stannite copper cadmium germanium sulfide, electrons by HSE06 + SOC -> thermopower S with 1e+18 carriers/cm³ at 300 K -276 uV/K, thermopower S with 1e+19 carriers/cm³ at 300 K -109 uV/K, thermopower S with 1e+20 carriers/cm³ at 300 K -30 uV/K
FeAl6 (Cmcm), interstitial H by DFT-r2SCAN (remark: in a cell of 14 atoms) -> E_b of one added H atom -0.59 eV, excess volume of the cell with one added H atom over the pristine cell 2.5 Å3
BaNi2P4 (Immm) by DFT-r2SCAN -> NN Ni–P separation 2.18 Å, NN Ba–P separation 3.31 Å
Co2Pd5Pt4 (P2/m, monoclinic) by DFT-r2SCAN -> average partial charge on cobalt by Bader partitioning 0.61 e, average partial charge on palladium by Bader partitioning 0.04 e, average partial charge on platinum by Bader partitioning -0.35 e
Ba3Nb16O23 (Cmmm) by DFT-r2SCAN -> bulk modulus K 195 GPa
AlRhF6 (R-3, rhombohedral), uniaxial strain ε = +1.5% along [1-100] by MGGAC -> calculated direct band gap 3.109 eV
YAl7N8 (Cm, monoclinic), point defect Al_{i}, at the chemical potential limit most favorable to the defect by r²SCAN with HSE06 band edges -> defect formation energy E^f for a mid-gap Fermi level 3.27 eV
Sr2Pt7 (R-3m, rhombohedral) by DFT-r2SCAN -> D(E_F) 0.45 per eV per atom
MgTaO3 (Pbca, orthorhombic) by DFT-r2SCAN -> calculated electronic band gap 1.01 eV
C2H4K2N2O5 (P21/c, monoclinic) by r²SCAN+rVV10 -> dE_g/dP -26.5 meV/GPa, calculated ∂E_g/∂(ln V) 0.64 eV, calculated change in the smallest direct energy gap per unit volumetric strain 0.61 eV, bulk modulus under hydrostatic loading 24.1 GPa
CsY(SeO3)Cl2 (P21/c) by r²SCAN+rVV10 -> per-axis rms displacement of Cs atoms from equilibrium at 298 K 0.186 Å, per-axis rms displacement of Y atoms from equilibrium at 298 K 0.111 Å, per-axis rms displacement of Se atoms from equilibrium at 298 K 0.114 Å, per-axis rms displacement of Cl atoms from equilibrium at 298 K 0.184 Å, per-axis rms displacement of O atoms from equilibrium at 298 K 0.145 Å
Sr3AlSi3 (C2/m, monoclinic) by DFT-r2SCAN -> cell volume per atom 26.2 A^3/atom
β-thorium diarsenide by DFT-r2SCAN -> total DOS at the Fermi energy calculated with SOC 0.30 per eV per atom
AgBS2 (P21) by DFT-r2SCAN -> longitudinal e_max 0.35 C/m2, longitudinal piezoelectric d constant maximised over direction 10.5 pC/N, largest piezoelectric shear constant d 20.6 pC/N, abs(d_h) 5.7 pC/N, maximum g_33 over all directions 149 mV m/N, highest electromechanical coupling constant K² (thickness mode) 3.6 %
Bi4SnS7 (P-3m1) by HSE06 + SOC -> undoped a-axis Seebeck coefficient at 300 K -580 uV/K, undoped a-axis Seebeck coefficient at 600 K -298 uV/K, undoped a-axis Seebeck coefficient at 900 K -210 uV/K
iron dibromide (P-3m1, trigonal) by rVV10 (remark: in its own antiferromagnetic order) -> magnetic moment 0.00 μB/atom; vs measured: saturation moment per atom = 1.416 μB (in a saturating field, 4.2 K, magnetization above the metamagnetic transition at 3.15 T)
GdSb18As5S36 (P1, triclinic) by r²SCAN+rVV10 (remark: the magnetic order is undecided) -> largest local moment 6.97 μ_B, saturation magnetization 0.06 T, energy of the lowest non-ferromagnetic order relative to the ferromagnetic state 0.0 meV per magnetic atom
SrCa4(PO4)3F (P63) by DFT-HSE06 -> calculated minimum vertical gap between the valence and conduction bands 7.51 eV
Ru3Pt (P-6m2, hexagonal) by DFT-r2SCAN -> plasma frequency ω_p 6.93 eV, Fermi velocity v_F (rms) 5.82 ×10⁵ m/s, electrical resistivity times electron MFP 6.33 ×10⁻¹⁶ Ω m², ħω_p,min 5.27 eV, ω_p,max 7.63 eV, product of resistivity and electron mean free path along the most favourable axis 5.18 ×10⁻¹⁶ Ω m²
GaAl4P4As (I-4, tetragonal) by DFT-r2SCAN -> E_f -0.68 eV atom⁻¹
Al(In) alloy at 550 K by DFT-r2SCAN -> ΔG_seg (bulk → GB) -0.486 eV, segregation energy at the most favourable site -0.772 eV, solute misfit volume 9.99 Å3
LaCu2Ga2 (I4/mmm, tetragonal) by DFT-r2SCAN -> volume-normalized absorption cross section of a small nanosphere in water (400–700 nm) 24 μm²/μm³, volume-normalized absorption cross section of a small nanosphere in water (700–1350 nm) 5.7 μm²/μm³
P-3m1 Nd2O2Se (01-11)/F-43m AlP (110) interface by r²SCAN+rVV10 -> ideal work of separation 0.90 J/m2, minimum atom–atom distance between film and substrate 1.79 Å, interface dipole Δ -1.48 eV
Sc2MoO6 (P321, trigonal), temperature: 900, bands: hse06, carriers: electrons, doping: 19 by derived from AMSET without the carriers' screening of phonons (r²SCAN's bands fitted to HSE06's, with spin-orbit coupling), and from the phonons' Boltzmann equation (r²SCAN+U) -> peak n-type ZT at 900 K with the lattice thermal conductivity scaled from 300 K 0.0553